DFT results

In experiments on CoSb3 (Im-3), the Debye temperature is 307 K (skutterudite). With PBE0, we obtain for cobalt triantimonide skutterudite a Debye temperature (ΘD) of 351 K.
Experiment gives NbC (Fm-3m) a Debye temperature of 790 K (calorimetric, T³ term of the low-temperature heat capacity). Calculations on rock-salt niobium carbide with HSE06+D3 yield a Debye temperature (ΘD) of 830 K.